DFT results

LaRh2In intermetallic [P6_3/mmc, hexagonal]
functional: r2SCAN
absorptive part of the interband relative permittivity at 0.5 eV: 85
absorptive part of the interband relative permittivity at 0.75 eV: 39
absorptive part of the interband relative permittivity at 1 eV: 30
absorptive part of the interband relative permittivity at 1.25 eV: 35
absorptive part of the interband relative permittivity at 1.5 eV: 28
absorptive part of the interband relative permittivity at 2 eV: 22

NbW3Se5Te3 [P3m1, trigonal], +3% uniaxial strain along [0001]
functional: r²SCAN+rVV10
DOS near E_F (about ±0.4 eV): 0.256 states/eV per atom
E_strained − E_unstrained: 2.556 meV/atom
σ (uniaxial, tension positive): 1.084 GPa

Cu2ZrSe3 [C2/m]
functional: r2SCAN
m_h* along b: 0.30 m_0
effective mass of holes at 22° to the ab-plane normal: 1.7 m_0
hole effective mass along a direction 4° from [10−1]: 2.2 m_0

niocalite Ca7NbSi4O17F, H interstitial (H_i)
functional: HSE06
transition level ε(+/-) measured from the VBM: 4.07 eV
transition level ε(+/-) measured down from the CBM: 1.51 eV

Mg4TeSe3 [Pm-3m]
functional: HSE06+BSE
optical transition energy (median): 5.033 eV

Hf2Fe3Ru intermetallic [P6_3/mmc, hexagonal]
functional: r2SCAN
Fe–Fe nearest-neighbor distance: 2.43 Å
minimum Fe–Ru interatomic distance: 2.55 Å
minimum Hf–Ru interatomic distance: 2.92 Å

Rb2PbCuF6 (rubidium lead copper fluoride) [I4/m, tetragonal]
functional: r²SCAN shifted to the HSE06 gap
lowest photon energy with direct absorption coefficient α_dir ≥ 1 μm⁻¹: 3.86 eV
calculated onset–gap separation (E_onset − E_gap): 0.07 eV
lowest photon energy with direct absorption coefficient α_dir ≥ 10 μm⁻¹: 4.63 eV
absorption coefficient at 589 nm from direct transitions: 0.00 per μm
maximum theoretical PV efficiency for a 0.5-micrometer-thick absorber (direct absorption only): 0.2 %

fluorapatite (calcium fluoride phosphate)
functional: r²SCAN + SOC
valence-band spin-splitting energy: 0.00 meV
α (VB spin splitting): 0.00 eV Å
conduction-electron spin splitting: 0.00 meV
conduction-band spin-splitting coefficient α: 0.00 eV Å

KCoO2 [P4/nmm]
functional: r²SCAN+U
remark: without LO-TO splitting
highest-frequency Γ mode without LO–TO splitting: 780 cm⁻¹

WAlB4 [Immm]
functional: r2SCAN
partial DOS of W 5d states at E_F per eV and W atom: 1.09
partial DOS of Al 3p states at E_F per eV and Al atom: 0.056
partial DOS of B 2p states at E_F per eV and B atom: 0.11

LaIr3 intermetallic [R-3m, rhombohedral]
functional: r2SCAN
wavenumber shift per unit pressure of the highest-lying mode: 2.3 cm-1/GPa
Grüneisen parameter γ_i of the highest-wavenumber mode: 2.06
lowest mode Grüneisen constant from 50 cm-1 upwards: -1.1
B_0: 199 GPa

θ-copper dialuminide, Al vacancy diffusion, path: the easiest
functional: r²SCAN on a learned potential's paths
E_m: 0.60 eV

Ba4CaU3O12 (barium calcium uranium oxide) [C2/m, monoclinic]
functional: r²SCAN+U
electron m* (∥ a): 2.8 m_0
m_e*[010]: 2.9 m_0

α-magnesium sesquicarbide, -3.6% biaxial strain in the (001) plane
functional: r2SCAN
lowest optical phonon frequency at Γ (imaginary shown as negative): 107.8 cm⁻¹
mean electronic dielectric constant ε_∞: 5.218
long-wavelength refractive index n_∞ averaged over polarisation directions: 2.284

Ca4Bi2O9 (calcium bismuth oxide) [P-3c1, trigonal], at 300 K
functional: r2SCAN
cubic anharmonic force as a percentage of the harmonic force at classical thermal displacements: 17
percent 4-phonon contribution to τ⁻¹ of heat-carrying phonons: 3
coherences' conductivity κ_C as a percentage of total lattice thermal conductivity: 7

NaCaVO4 (sodium calcium vanadium oxide) [Cmcm, orthorhombic]
functional: r2SCAN
density: 3.05 g/cm^3
E_hull (compound itself excluded from the hull): 13 meV/atom
cohesive energy per atom: 5.59 eV atom⁻¹

LiLuMo2O8 [I-4]
functional: r2SCAN
density: 5.89 g/cm^3
E_hull (compound itself excluded from the hull): 9 meV/atom
cohesive energy per atom: 5.91 eV atom⁻¹

MgIr4Ga3 intermetallic [P4/mmm, tetragonal]
functional: r2SCAN
real permittivity ε′ at 633 nm: 3.2
optical dielectric constant (imaginary part, 633 nm): 15

cinnabar mercuric telluride
functional: r²SCAN+rVV10
enthalpy of formation: -0.15 eV atom⁻¹
expt.: HgTe (F-43m): formation enthalpy = -33.9 kJ/mol (298 K)

Na2ScMoO4 (sodium scandium molybdenum oxide) [P2/m, monoclinic]
functional: HSE06
calculated energy gap: 3.25 eV

half-Heusler ScNiSb
functional: the RPA on a second structure type (on r²SCAN's orbitals)
RPA total energy of the PbFCl-type polymorph relative to this structure: 162 meV/atom
magnitude of the RPA energy difference from the PbFCl-type phase: 162 meV/atom

Rb2RuTa3O12 (rubidium ruthenium tantalum oxide) [R-3m, rhombohedral], 99Ru Mössbauer parameters
functional: r2SCAN
Ru isomer shift relative to Ru metal: 0.52 mm/s
ruthenium nuclear quadrupole coupling e²Qq: -1.32 mm/s
V_zz at the Ru nucleus: -17.0 ×10²¹ V/m²
ruthenium electric field gradient (EFG) asymmetry parameter: 0.00

Ba8IrAg2 intermetallic [C2/m, monoclinic]
functional: r²SCAN+rVV10
density of states at the Fermi level: 0.66 per eV per atom

Ca2RhSnO6 (calcium rhodium tin oxide) [P2_1/c, monoclinic]
functional: HSE06
size of the largest magnetic moment inside any rhodium atomic sphere: 0.58 μ_B

KPb2MnBr8 (potassium lead manganese bromide) [P2/m, monoclinic]
functional: r²SCAN+U+rVV10
volume per atom: 33.4 Å³/atom

Ta2OCl8 [C2/m, monoclinic]
functional: r²SCAN+rVV10
spin-orbit-corrected cohesive energy E_coh: 4.40 eV atom⁻¹

SrSiO3 (strontium metasilicate) [Pna2_1, orthorhombic]
functional: PBEsol
bulk modulus: 60 GPa
expt.: SrSiO3 (Pm-3m): bulk modulus = 211 GPa (diamond-anvil cell P-V data)

BiAs2PSe2Te4 [Pm, monoclinic]
functional: r²SCAN+rVV10
average nearest-neighbor distance at the 6-coordinate P site: 2.902 Å

Pt3Sn2Sb (platinum tin antimonide) [Cmcm, orthorhombic]
functional: r2SCAN
modulus of rigidity (G): 45.4 GPa
elastic modulus: 123 GPa
Poisson's ratio: 0.36
density: 12.8 g/cm^3
inverse volume compressibility: 143 GPa
A^U: 0.88

Hf2PdSb3 (hafnium palladium antimonide) [P-4m2, tetragonal], dilute limit of Al doping
functional: r2SCAN
remark: it replaces Pd
ΔH_sol at saturation: -0.24 eV
change in volume on solute incorporation: 0.8 Å³ per solute atom

LuSi2TaO8 [I-4m2], neutral O vacancy (site 2 of 2), 36-atom cell
functional: HSE06
calculated largest eigenvalue gap in the neighborhood of the Fermi level: 2.724 eV
calculated energy gap between occupied and unoccupied states: 2.724 eV

LiSr2CuO4 (lithium strontium copper oxide) [P4/mmm, tetragonal], on the lattice of LiSr2AgO4
functional: r2SCAN
remark: doubtful: two programs disagree under PBEsol
lowest optical phonon frequency at Γ (imaginary shown as negative): 36.93 cm⁻¹